Simulation summary

Compound & Symmetry & Case & Functional & Remark & Result & measured \\
\hline
Ba2SeH2 & I4/mmm & - & PET-OMat-S+D3(BJ) (machine-learned potential) & - & lowest Γ-point phonon frequency excluding acoustic modes (imaginary reported as negative) 67.97 cm-1 & - \\
delafossite copper gallium oxide & R-3m & [0001] axis strained by +1.6%, remaining dimensions unchanged & DFT (PBEsol) & - & lowest Γ-point phonon frequency excluding acoustic modes (imaginary reported as negative) 130.9 cm-1; average ε∞ 5.983; long-wavelength index of refraction (isotropic average) 2.446; linear birefringence (e-ray index minus o-ray index) -0.274 & - \\
cubic GeTe (100) on tetragonal PbF4 (001) & - & - & r²SCAN+rVV10 with HSE06 band edges & - & VBO (GeTe − PbF4) 3.94 eV; CBO (GeTe − PbF4) 0.47 eV & - \\
Ba2MgTeO6 & Fm-3m & - & a hybrid's calculation of manganese's light (HSE06 ΔSCF on r²SCAN+U's structure, scaled to measurement) & - & Mn²⁺ emission energy 2.253 eV & - \\
La2WO6 & Pbca & - & r2SCAN meta-GGA & - & conduction-band effective mass along a 0.82 m_0; electron mass parallel to the c-axis 12 m_0; b-axis electron effective mass 18 m_0 & - \\
AgIn & Cmcm & - & HISS+SOC & - & calculated band gap Eg 0.00 eV & - \\
HfCuGe & Pnma & - & r2SCAN meta-GGA & - & lightness (L*) 76; CIELAB a* -4; colour coordinate b* 4; CIELAB chroma 5 & - \\
SrSb2Sc2O7 & R32 & - & MACE-MPA-0 (machine-learned potential) & - & mean atomic volume 19.7 Å³/atom & - \\
NdZnAsO & R-3m & - & HSE06 hybrid DFT & 4f levels left out & calculated band gap Eg 1.57 eV & NdZnAsO (P4/nmm): band gap = 1.9 eV (optical) \\
Cu2O3 (dicopper trioxide) & Fdd2 & - & HSE06 hybrid DFT & - & mean atomic volume 10.0 Å³/atom & - \\
YRuSi & P4/nmm & - & PET-OMat-S (machine-learned potential) & - & lowest Γ-point phonon frequency excluding acoustic modes (imaginary reported as negative) 119.1 cm-1 & - \\
SrLa2InN & P4/mmm & - & MS-B86bl & - & density of states within about 0.2 eV of the Fermi energy 0.572 states/eV per atom & - \\
Ti4C3As & P63/mmc & - & r2SCAN meta-GGA & - & distance between the nearest titanium and carbon atoms 2.10 angstrom; distance between the nearest titanium and arsenic atoms 2.62 angstrom & - \\
ZnBe3Te4 (102) surface & I-42m & - & r²SCAN+rVV10 & - & surface ionisation energy 5.50 eV & - \\
Hf4AuSiC2 & P-6m2 & cell parameters taken from Ta4AuSiC2 & DFT (PBEsol) & - & electron-phonon resistivity at 300 K 26.5 μΩ·cm & - \\
Y3ScO6 & Cmc21 & O vacancy, on the 8b lattice site at 0.16, 0.01, 0.27 & DD-RSH-CAM & - & ε(1+/2+) − Ev 4.40 eV; Ec − ε(1+/2+) 2.37 eV; ε(0/1+) − Ev 5.12 eV; Ec − ε(0/1+) 1.66 eV; ε(1-/0) − Ev 5.94 eV; Ec − ε(1-/0) 0.84 eV & - \\
ScGeBiTe4 & - & sheet & DFT (PBEsol) & - & calculated lowest direct band-gap energy E_dir 0.909 eV & - \\
BaNi2Ge & Pmmn & - & r2SCAN meta-GGA & - & maximum phonon frequency 289 cm-1; ⟨ωph⟩ 147 cm-1; θD (from mean phonon frequency) 283 K; widest phononic band gap 0 cm-1; vibrational energy at 0 K 27.4 meV per atom; specific heat cv at 298 K 0.290 J g⁻¹ K⁻¹ & - \\
Ca4P2O & I4/mmm & hole carriers & HSE06 + spin-orbit coupling & - & max. power factor/τ (T = 300 K) 10 ×10¹⁰ W/(m K² s); max. power factor/τ (T = 600 K) 30 ×10¹⁰ W/(m K² s); max. power factor/τ (T = 900 K) 50 ×10¹⁰ W/(m K² s) & - \\
NaBa4B3N6 & Im-3m & - & r2SCAN meta-GGA & - & average net Bader charge per Na atom 0.87 e; average net Bader charge per Ba atom 1.50 e; average net Bader charge per B atom 2.07 e; average net Bader charge per N atom -2.18 e & - \\
Ti3GeSi5 & C2 & (201) surface & r2SCAN meta-GGA & - & r2SCAN E_ads(N2, molecular) -1.16 eV & - \\
AlBC & P-6m2 & - & r2SCAN meta-GGA & - & unscreened free-electron (Drude) plasma energy 3.43 eV; minimum unscreened plasma energy over polarizations 3.30 eV; percentage of solar radiation absorbed by an opaque slab 49 %; luminous transmittance T_lum for a 10 nm thin film 17 % & - \\
Pd7Se2 & P21/c & calculated at 300 K & r2SCAN meta-GGA & - & median MFP of heat-carrying phonons 3.9 nm; median speed of heat-carrying phonons 1.5 km/s; median phonon lifetime (heat-carrying modes) 2.0 ps & - \\
CaFeCmHfO6 & F-43m & - & r²SCAN+U & - & mean atomic volume 12.6 Å³/atom & - \\
Cd4Zn3S5Te2 & R3m & - & DFT (PBEsol) & - & lowest Γ-point phonon frequency excluding acoustic modes (imaginary reported as negative) 16.99 cm-1 & - \\
Cs2MoF6 & P-3m1 & - & r2SCAN meta-GGA & - & maximum site-projected spin moment 1.696 Bohr magnetons; median photon energy hν for optical transitions 12.80 eV & - \\
SrMnF6 & R-3m & S substituting for F, 1 in 24 & r2SCAN meta-GGA & doubtful: the run may have ended in a false, metastable or unconverged electronic or spin state & mean nearest-neighbor distance dNN of the dopant site 2.222 angstrom & - \\
BaSn6Bi2 & C2/m & - & r²SCAN+rVV10 & - & real part of the dielectric constant at a wavelength of 633 nm -7.1; dielectric loss factor ε″ at 633 nm wavelength 33 & - \\
Hf2Ge & I4/mcm & Nb-on-Hf substitution, substitution level 1/16 & DFT (PBEsol) & - & substitution energy 0.30 eV & - \\
C15H12N2O4 & P-1 & - & r²SCAN+rVV10 & - & conduction-band effective mass 24.00 m_0 & - \\
Zr2Nb2C3 & C2/m & - & DFT (PBEsol) & - & mean atomic volume 13.5 Å³/atom & - \\
RbIn5S8 & C2/m & - & r2SCAN meta-GGA & has imaginary modes & phonon ω_min (imaginary modes negative) -20 cm-1; maximum phonon frequency 359 cm-1; maximum longitudinal phonon frequency at the Gamma point 359 cm-1 & - \\